Simulation summary

Within r2SCAN-L, Pb2SnS2Te [P-3m1] (at 6 GPa) is found to have an average volume per atom of 25.9 Å^3/atom.
ZnKRbI$_{4}$ [P2$_{1}$/m] was studied in a hybrid's calculation of manganese's light (HSE06 ΔSCF on r2SCAN+U's structure, scaled to measurement), where its photon energy of Mn(II) emission equals 2.193 eV.
Within r2SCAN+rVV10, NpRa$_{2}$S$_{6}$ [P4$_{2}$/nmc] is found to have a fully spin-polarised energy range at the top of the valence band of 0.23 eV and a conduction band edge splitting ΔE$_{c}$ between spin channels of 0.67 eV.
Within r2SCAN, Ag$_{5}$Pd$_{2}$Ca$_{4}$ [P2/m] is found to have a formation energy from the elements of -0.38 eV atom⁻¹.
Ga3AlP4 [P-43m] (at 300 K) was studied in r2SCAN, where its median mean free path of heat-carrying phonons equals 840 nm, its median v$_{g}$ of heat-carrying phonons equals 3.4 km/s and its median lifetime of the phonons responsible for heat conduction equals 250 ps.
Ta4FeZn [P4/mmm] was studied in PBEsol, where its mean density of states in a window of roughly ±0.2 eV centred on E$_{F}$ equals 0.945 states/eV per atom.
Within r2SCAN, LaSr$_{3}$H$_{9}$ [P3m1] is found to have a net magnetization of 0.00 μB per atom.
Within r2SCAN, La2Pd2Zn [P4/mbm] is found to have an ε′(633 nm) of -6.8 and an imaginary dielectric function ε$_{2}$(633 nm) of 14.
AlCu$_{4}$La [Cmmm] was studied in r2SCAN, where its stiffness matrix element C$_{44}$ equals 44.4 GPa, its stiffness matrix element C$_{55}$ equals 60.7 GPa and its stiffness matrix element C$_{66}$ equals 36.4 GPa.
Within HSE06, P$_{3}$N$_{5}$ (triphosphorus pentanitride) [P2$_{1}$/c] is found to have a calculated band gap E$_{g}$ of 4.33 eV. When P3N5 (amorphous) is measured, the optical gap is 5.1 eV (film, approximate value).
Within HSE06, YLa$_{3}$Se$_{6}$ [P2$_{1}$/c] is found to have a calculated E$_{g}$ (direct) of 2.94 eV and a calculated energy gap including spin-orbit interaction of 2.58 eV.
MgSnP2 [I-42d] was studied in AMSET without the carriers' screening of phonons (r2SCAN's bands fitted to HSE06's, with spin-orbit coupling), where its polar optical phonon (POP) fraction of intrinsic electron scattering at 900 K equals 92 %, its AMSET n-type PF_best/PF_worst at 900 K and the optimal doping for the best axis equals 1.8, its n-type PF_max at 900 K (AMSET, best axis) equals 44.9 μW/(cm K²), its n-type electrical conductivity from AMSET at a carrier density of 10¹⁹ cm⁻³ and T = 900 K equals 83 S/cm and its electron mobility at n = 10¹⁹ cm⁻³ and 900 K (AMSET) equals 52 cm²/Vs.
Electrons in orthorhombic BaSi2 [Pnma] was studied in HSE06+SOC, where its thermoelectric power at 600 K and a carrier density of 1e+18 cm⁻³ equals -667 μV/K, its thermoelectric power at 600 K and a carrier density of 1e+19 cm⁻³ equals -470 μV/K, its thermoelectric power at 600 K and a carrier density of 1e+20 cm⁻³ equals -283 μV/K and its thermoelectric power at 600 K and a carrier density of 1e+21 cm⁻³ equals -129 μV/K.
Within r2SCAN, RuTi$_{3}$Se$_{6}$ [R-3] is found to have a stiffness matrix element C$_{11}$ of 123 GPa, a stiffness matrix element C$_{13}$ of 52.0 GPa, a stiffness matrix element C$_{33}$ of 132 GPa and a stiffness matrix element C$_{44}$ of 69.1 GPa.
Within r2SCAN, NiMg$_{3}$La$_{4}$ [P4/mmm] is found to have a calculated band gap E$_{g}$ of 0.00 eV.
YLa$_{2}$O$_{3}$ [P-3m1] (biaxially strained by +1.2% in the (0001) plane) was studied in r2SCAN, where its average volume per atom equals 16.1 Å^3/atom.
P6$_{3}$mc AlN(10-10)/Immm Na$_{2}$PtO$_{2}$(011) was studied in r2SCAN+rVV10 with HSE06 band edges, where its valence band offset E$_{v}$(AlN) − E$_{v}$(Na$_{2}$PtO$_{2}$) equals 0.201 eV and its conduction band offset E$_{c}$(AlN) − E$_{c}$(Na$_{2}$PtO$_{2}$) equals 2.66 eV.
Within HSE06, carbon at the oxygen position in Ba$_{3}$SiO$_{5}$ (tribarium silicate) [I4/mcm] (Wyckoff position 16l (0.13, 0.63, 0.34)) is found to have an acceptor ionization energy (0/−) of 2.35 eV, an E$_{CBM}$ - E(0/−) of 2.66 eV, an E(−/2−) - E$_{VBM}$ of 3.14 eV and an E$_{CBM}$ - E(−/2−) of 1.87 eV.
CuRh$_{4}$La$_{2}$P$_{3}$ [P-4m2] was studied in r2SCAN, where its ⟨ε$_{2}$^inter⟩ (800–2500 nm) equals 29.
CrMnB2 [Amm2] was studied in r2SCAN+DMFT at 600 K with a fixed double counting, where its share of the density of states projected onto magnetic ions at the poorer gap edge in dynamical mean-field theory (0 if there is no gap or a wide band sets it) equals 0.00 %.
Zn2FeAl3O8 [R-3m] (at 300 K) was studied in r2SCAN+U, where its median mean free path of heat-carrying phonons equals 120 nm, its median v$_{g}$ of heat-carrying phonons equals 4.3 km/s and its median lifetime of the phonons responsible for heat conduction equals 26 ps.
Within r2SCAN, PdFeZr$_{2}$Sb$_{2}$ [I-42d] (remark: without LO-TO splitting) is found to have a top zone-centre optical mode of 247 cm^-1.
Within r2SCAN, Au$_{2}$AgPd$_{6}$ [C2/m] is found to have a density of electronic states at ε$_{F}$ of 0.98 per eV per atom.
Within r2SCAN, In$_{12}$PtY$_{4}$ [Im-3m] is found to have a CIELAB lightness L* of 85, a CIELAB a* (+ red, − green) of -1, a yellowness (b*) of 2 and a C*$_{ab}$ of 3.
WZn$_{3}$N$_{4}$ [I-42m] was studied in r2SCAN, where its dominant Raman mode frequency equals 888 cm^-1, its percent of the area under the Raman spectrum due to the strongest band equals 79, its Raman efficiency dS/dΩ of the most intense line equals 1600 ×10⁻⁹ per cm per sr, its spectrally integrated Raman efficiency (all bands) equals 2000 ×10⁻⁹ per cm per sr and its average electronic permittivity ε$_{el}$ equals 6.46.
The (110) surface of SrIn2I8 [C2/m] was studied in r2SCAN+rVV10, where its surface energy σ equals 0.08 J m-2.
The oxygen-carbon pair (O$_{\mathrm{i}}$–C$_{\mathrm{Si}}$) in beta-silicon nitride [P6$_{3}$/m] was studied in HSE06 (remark: C_Si–O_i(+2) can rearrange into a lower defect; C_Si–O_i can rearrange into a lower defect; the host may rearrange around C_Si–O_i(+2); another spin is within 0.1 eV), where its net spin moment at charge +2 equals 0 μB.
Within PET-OMat-S (machine-learned potential), Al3Cu3SeS5 [P31m] is found to have an average volume per atom of 17.2 Å^3/atom.
Ti$_{4}$C$_{2}$PSe [P-6m2] was studied in PBEsol (remark: without LO-TO splitting), where its top zone-centre optical mode equals 597 cm^-1.
Within DD-RSH-CAM, CaAl$_{2}$O$_{4}$ (monocalcium aluminate) [C2] is found to have a calculated band gap E$_{g}$ of 8.30 eV.
Within HSE06, AlZnCuNi [Cmm2] is found to have a calculated band gap E$_{g}$ of 0.00 eV.
Within HSE06, β-Mg2P2O7 [C2/m] is found to have a formation energy from the elements of -2.66 eV atom⁻¹.